Simulation summary

## FeCoSi (P6₃/mmc)
r2SCAN results
largest atomic moment: 2.69 μB
magnetisation: 1.14 T
size of the spin polarisation at Fermi level: 45 %
lead of parallel spins over the best other order: 17 meV per magnetic atom

## NpNi₂Si₂ (I4/mmm)
PBE results
largest atomic moment: 3.34 μB
magnetisation: 0.00 T
size of the spin polarisation at Fermi level: 0.0 %
lead of parallel spins over the best other order: -70 meV per magnetic atom

## Cd₂CoFeO₆ (P2₁/c)
r²SCAN+U results
largest atomic moment: 3.11 μB
magnetisation: 0.78 T
lead of parallel spins over the best other order: 8 meV per magnetic atom

## Tl2NiMnO6 (Fm-3m)
PBE results
largest atomic moment: 2.44 μB
magnetisation: 0.39 T
size of the spin polarisation at Fermi level: 39 %
lead of parallel spins over the best other order: 2 meV per magnetic atom

## K₅Tl₃Gd₂O₁₀ (R3̄m)
r2SCAN results
largest atomic moment: 6.86 μB
magnetisation: 0.00 T
lead of parallel spins over the best other order: -4 meV per magnetic atom

## GdBeGe (P-6m2)
r2SCAN results
largest atomic moment: 7.22 μB
magnetisation: 1.59 T
size of the spin polarisation at Fermi level: 38 %
lead of parallel spins over the best other order: 18 meV per magnetic atom

## LiCa₄SnGe₂ (I4/mcm)
r2SCAN results
largest atomic moment: 0.05 μB
magnetisation: 0.02 T
size of the spin polarisation at Fermi level: 40 %

## Sc₄OsCl₅ (C2/m)
r2SCAN results
largest atomic moment: 0.12 μB
magnetisation: 0.00 T
size of the spin polarisation at Fermi level: 0.0 %
lead of parallel spins over the best other order: 2 meV per magnetic atom

## Sr₂FeTiO₆ (P4/mbm)
r2SCAN results
largest atomic moment: 3.16 μB
magnetisation: 0.39 T
size of the spin polarisation at Fermi level: 56 %
lead of parallel spins over the best other order: 12 meV per magnetic atom

## Ta₂VCo₃ (P6₃/mmc)
r2SCAN results
remark: the magnetic order is undecided
largest atomic moment: 0.31 μB
magnetisation: 0.19 T
size of the spin polarisation at Fermi level: 26 %
lead of parallel spins over the best other order: 2.4 meV per magnetic atom

## SrCrF₄ (I4/mcm)
r²SCAN+U+rVV10 results
remark: the magnetic order is undecided
largest atomic moment: 3.06 μB
magnetisation: 0.54 T
lead of parallel spins over the best other order: 0.0 meV per magnetic atom

## Y₅C₃H₄ (R3̄m)
r2SCAN results
remark: the magnetic order is undecided
largest atomic moment: 0.29 μB
magnetisation: 0.05 T
size of the spin polarisation at Fermi level: 37 %
lead of parallel spins over the best other order: 0.0 meV per magnetic atom

## VW₂O₆ (P4₂/mnm)
r²SCAN+U results
largest atomic moment: 1.61 μB
magnetisation: 0.58 T
lead of parallel spins over the best other order: 8.7 meV per magnetic atom

## LiWF₅ (P4/n)
r²SCAN+U results
largest atomic moment: 0.92 μB
magnetisation: 0.00 T
lead of parallel spins over the best other order: -39 meV per magnetic atom

## BaMnRuP2 (P4/mmm)
r2SCAN results
largest atomic moment: 3.70 μB
magnetisation: 0.00 T
size of the spin polarisation at Fermi level: 0.0 %
lead of parallel spins over the best other order: -503 meV per magnetic atom

## V₃O₅ (Cc)
r²SCAN+U results
largest atomic moment: 1.44 μB
magnetisation: 0.73 T
lead of parallel spins over the best other order: 15 meV per magnetic atom
measured: V3O5 (P2/c): ordered moment = 0.67 μB (for V, 1.5 K, neutron powder diffraction)